Simulation summary

With r²SCAN + spin-orbit coupling, we obtain for SrCo2In5 (space group Immm, no. 71) an orbital moment of Co for a-axis magnetisation of 0.095 μB.
Calculations on the point defect N_O in Cd5OS4 (space group I-4m2, no. 119) (in the growth that favours it most) with r²SCAN with HSE06 band edges yield a formation energy for EF in the middle of the band gap of 2.69 eV.
With r²SCAN+U, we obtain for Ba2Y2CuPtO8 (space group Pnma, no. 62) a Ba 5p orbital occupancy per atom of 5.9, an occupied Ba 5p band center relative to the valence band maximum of -11.33 eV, an Y 4d orbital occupancy per atom of 1.3, an occupied Y 4d band center relative to the valence band maximum of -3.37 eV, a Cu 3d orbital occupancy per atom of 9.2 and an occupied Cu 3d band center relative to the valence band maximum of -4.17 eV.
Calculations on Zr2FeCu (space group P4/mmm) with r2SCAN yield a volume of 17.0 Å^3/atom.
Calculations on TiGeSi (space group C2/m, no. 12) with PBEsol yield an E_form of -0.41 eV/atom.
With r2SCAN, we obtain for MnScO3 (space group P63cm) an incompressibility of 191 GPa.
Calculations on Zn2InGaAl2Sn2N8 (space group Pc, no. 7) with HSE06 yield a calculated minimum direct energy gap of 2.14 eV.
With r2SCAN, we obtain for Cu3Te2S (space group Cmcm, no. 63) a ρλ along the worst axis of 89.9 ×10⁻¹⁶ Ω m².
With r2SCAN, we obtain for UZr3Tc4 (111) (space group Pmmm, no. 47) a specific surface energy of 2.11 J m⁻².
With r²SCAN+rVV10 shifted to the HSE06 gap, we obtain for Tl2Y2UTe6 (space group C2/m, no. 12) a calculated blueshift of the absorption onset from the bandgap of 0.14 eV, a direct optical absorption onset E_onset at 10 μm⁻¹ of 2.42 eV, a direct absorption coefficient at 589 nm of 7.1 per μm and an ideal solar cell efficiency for a 0.5 μm thick absorber with direct absorption only of 27.5 %.
As measured, K3YF6 (P21/c) has a = 6.338, b = 6.543 Å (single crystal, single-crystal X-ray diffraction, on the paper's own axes). Calculations on cryolite-type K3YF6 (space group P21/c, no. 14) with rVV10 yield a lattice parameter along the a axis of 6.296 Å, a b-axis lattice constant of 6.583 Å, a c lattice constant of 10.800 Å and a unit cell parameter beta of 124.11 deg.
Calculations on the point defect Al_Pb in α-PbO2 (in equilibrium with the phases into which the crystal would decompose) with r²SCAN with HSE06 band edges yield a formation energy (charge +3, Fermi level at VBM) of -1.50 eV.
Calculations on Ca2LaZn (space group P4mm) with r2SCAN yield a partial DOS of Ca 3d states at EF per eV and Ca atom of 0.39, a partial DOS of La 5d states at EF per eV and La atom of 0.90, a partial DOS of La 4f states at EF per eV and La atom of 0.085 and a partial DOS of Zn 3d states at EF per eV and Zn atom of 0.008.
Calculations on MgMnGa2 (102) (space group P4/mmm, no. 123) with r2SCAN yield a WF of 4.10 eV.
With r²SCAN+rVV10, we obtain for the point defect Zn_In in In4Ga3AlSe8 (space group P-42m, no. 111) (1 in 8) a N(E) within ~0.4 eV of EF of 0.080 states/eV per atom.
Calculations on AlMoO4 (space group Cmmm, no. 65) with r²SCAN+U and HSE06 yield a static dielectric constant ε0 of 38.3.
When undoped HfS2 (P-3m1) is measured, the band gap is 1.7 eV. Calculations on the point defect Au_Hf in CdI2-type HfS2 (1 in 9) with HSE06 yield a calculated largest energy gap near the Fermi level of 0.961 eV, a calculated HOMO-LUMO gap of 0.961 eV, a total spin magnetic moment of the cell of 1 μB and a highest spin magnetic moment among all atomic sites of 0.205 μB.
Calculations on Ni(NH3)4(SCN)2 (space group C2/m, no. 12) with r²SCAN+rVV10 yield a 300 K effective density of valence-band states NV of 1e+21 per cm³, an energy offset ΔE to the next same-spin valence band of 0.36 eV and an energy separation between the spin-up and spin-down valence-band maxima of 0.27 eV.
With r2SCAN, we obtain for Rb3NiH5 (space group P4/mbm, no. 127) an atomization energy per atom of 2.31 eV/atom and a D_calc of 3.11 g/cm^3.
Calculations on Li5ReO6 (space group C2/m, no. 12) with r²SCAN with HSE06 band edges (remark: only lower bounds) yield a p-type doping limit above the VBM of 1.60 eV and an n-type doping limit (E_CBM − EF) of -1.18 eV.
With r2SCAN, we obtain for Ga8SbAs7 (space group F-43m) a calculated EP at the smallest direct gap of 11.05 eV.
Calculations on V6PtGe (space group Pm-3) with r2SCAN yield a plasma frequency ωp of 1.76 eV, an rms Fermi velocity ⟨v_F²⟩^(1/2) of 1.25 ×10⁵ m/s and a ρλ of 22.5 ×10⁻¹⁶ Ω m².
With r2SCAN, we obtain for Ti2C (space group Pbcn, no. 60) a partial DOS of Ti 3d states at EF per eV and Ti atom of 0.84 and a partial DOS of C 2p states at EF per eV and C atom of 0.081.
Calculations on Na6CoBr6Cl2 (space group R-3m, no. 166) with r²SCAN+U+rVV10 yield an electron effective mass for density of states calculations of 18 m₀, an effective density of states at the conduction band edge at 300 K of 1.8e+21 per cm³, an energy of the next same-spin conduction band above the lowest conduction band of 0.42 eV, a hole effective mass mh* of 2.6 m₀, a m*_DOS,h of 3.2 m₀ and a 300 K effective density of valence-band states NV of 1.5e+20 per cm³.